First-principles data

Rb3PaTe4 [Cmmm, #65] / HSE06 hybrid DFT / computed energy gap 1.53 eV
Mg3V2O8 [Cmce, #64], free holes / r2SCAN + spin-orbit coupling / 600 K Seebeck coefficient when doped to 1e+18 carriers per cubic centimeter 763 μV/K / 600 K Seebeck coefficient when doped to 1e+19 carriers per cubic centimeter 565 μV/K / 600 K Seebeck coefficient when doped to 1e+20 carriers per cubic centimeter 368 μV/K / 600 K Seebeck coefficient when doped to 1e+21 carriers per cubic centimeter 180 μV/K
Cs2Rb2PtO4 [C2/m, #12] / r2SCAN meta-GGA / mean Bader charge on cesium atoms 0.81 e / mean Bader charge on rubidium atoms 0.83 e / mean Bader charge on platinum atoms 1.17 e / mean Bader charge on oxygen atoms -1.11 e
Zr3FeZn2 [P4/mmm, #123] / r2SCAN meta-GGA / distance between the nearest zirconium and iron atoms 2.79 Å / distance between the nearest zirconium and zinc atoms 2.88 Å
wolframite-type FeNbO4, +1% equibiaxial strain in (001) / DFT (PBEsol) / cell volume per atom 10.9 Å³/atom; vs expt.: unstrained FeNbO4 (P2/c): volume 10.82 Å³/atom (diffraction)
β-ZnP2 [P2_1/c, #14] / Boltzmann equation in the hybrid HSE06 / proportion of lattice thermal conductivity due to interband phonon tunnelling at 300 K (Boltzmann transport, HSE06) 0.85 % / κph anisotropy ratio (max/min, 300 K, HSE06-BTE) 1.16 / HSE06 Boltzmann-transport lattice thermal conductivity κl along the poorest-conducting direction at 300 K 16.98 W/(m K) / mean relative phonon linewidth at 300 K (BTE, HSE06) 0.89 % / directionally averaged HSE06 κL at 300 K 17.9 W/(m K); vs expt.: ZnP2 (P41212): thermal conductivity 14 W/(m K) (single crystal, 300 K)
Cu2FeIrO4 [P-3m1, #164] / r2SCAN+U / average volume of copper atoms by Bader partitioning 15.4 Å^3 / average volume of iron atoms by Bader partitioning 7.9 Å^3 / average volume of iridium atoms by Bader partitioning 13.3 Å^3 / average volume of oxygen atoms by Bader partitioning 10.8 Å^3
Tl2FeVF6 [I4/mmm, #139] / r2SCAN+U / net magnetization 0.00 Bohr magnetons per atom